Task: estimate the DFT-r2SCAN result for intermetallic TaRuRhCu (space group Pmmm, No. 47).
Answer: resistivity ρ at 300 K 27.6 μΩ·cm

Task: estimate the DFT-PBEsol result for CaZn2In (space group Fm-3m).
Answer: resistivity ρ at 300 K 9.2 μΩ·cm

Task: estimate the DFT-r2SCAN result for Zr3BC3 (space group P4/mmm, No. 123).
Answer: resistivity ρ at 300 K 26.4 μΩ·cm

Q: What does DFT-r2SCAN give for rammelsbergite (NiAs2) (space group Pnnm)?
A: The resistivity ρ at 300 K is 16.0 μΩ·cm.

Task: estimate the DFT-PBEsol result for intermetallic Ti3W2Zn (space group Cmmm, No. 65).
Answer: resistivity ρ at 300 K 27.5 μΩ·cm

Task: estimate the DFT-r2SCAN result for Nb4C2PS (space group P-6m2).
Answer: resistivity ρ at 300 K 33.2 μΩ·cm

Q: What does DFT-r2SCAN give for YNiP2 (space group I-4m2)?
A: The resistivity ρ at 300 K is 20.9 μΩ·cm.

Task: estimate the DFT-r2SCAN result for intermetallic W2IrRh (space group Pmm2, No. 25).
Answer: resistivity ρ at 300 K 13.0 μΩ·cm

Q: What does DFT-PBEsol give for V4SiC2P (space group P-6m2, No. 187)?
A: The resistivity ρ at 300 K is 29.2 μΩ·cm.

In the lab, unstrained ScAuGe (P63mc) shows a resistivity of 60 μΩ cm (polycrystal, 300 K).
Q: What does DFT-PBEsol give for the scandium gold germanide ScAuGe (space group P63mc, No. 186) (under uniaxial strain of +1% in the [11-20] direction) (remark: doubtful)?
A: The resistivity ρ at 300 K is 55.8 μΩ·cm.

Q: What does DFT-r2SCAN give for Ba2Ni5Ge4 (space group C2/m)?
A: The resistivity ρ at 300 K is 69.0 μΩ·cm.

Task: estimate the DFT-PBEsol result for the rhodium selenide RhSe2 (space group Pnma, No. 62).
Answer: resistivity ρ at 300 K 100.0 μΩ·cm

Task: estimate the DFT-PBEsol result for Zr2PdAu (space group P4/mmm).
Answer: resistivity ρ at 300 K 21.4 μΩ·cm

Task: estimate the PBEsol + SOC result for the tungsten cobalt phosphide WCoP2 (space group P63/mmc, No. 194).
Answer: resistivity ρ at 300 K 27.0 μΩ·cm

Task: estimate the DFT-PBEsol result for EuZn2Ge2 (space group P4/nmm).
Answer: resistivity ρ at 300 K 26.0 μΩ·cm

Q: What does PBEsol + SOC give for intermetallic YPdSn (space group P-62m, No. 189)?
A: The resistivity ρ at 300 K is 32.0 μΩ·cm.

In the lab, ReO3 (Pm-3m) shows a resistivity of 9.2 μΩ cm (295 K).
Task: estimate the DFT-PBEsol result for the rhenium oxide ReO3 (space group P6322, No. 182).
Answer: resistivity ρ at 300 K 14.6 μΩ·cm

Task: estimate the DFT-PBEsol result for intermetallic IrGa2 (space group Immm, No. 71).
Answer: resistivity ρ at 300 K 27.7 μΩ·cm

Q: What does DFT-r2SCAN give for InHf4GeN2 (space group P-6m2, No. 187)?
A: The resistivity ρ at 300 K is 32.8 μΩ·cm.

Task: estimate the DFT-r2SCAN result for intermetallic Y2CuGa (space group Fm-3m, No. 225) (remark: doubtful: two programs disagree under PBEsol).
Answer: resistivity ρ at 300 K 64.0 μΩ·cm

Task: estimate the DFT-PBEsol result for Mo2Ti2C3N (space group Cmmm, No. 65).
Answer: resistivity ρ at 300 K 28.9 μΩ·cm

Task: estimate the DFT-PBEsol result for intermetallic CoCuAl2 (space group P4/mmm, No. 123).
Answer: resistivity ρ at 300 K 12.8 μΩ·cm

Q: What does DFT-r2SCAN give for ZrNiBC (space group P4/nmm)?
A: The resistivity ρ at 300 K is 27.0 μΩ·cm.

Q: What does DFT-PBEsol give for intermetallic PtCuAl2 (space group Cmme, No. 67)?
A: The resistivity ρ at 300 K is 11.8 μΩ·cm.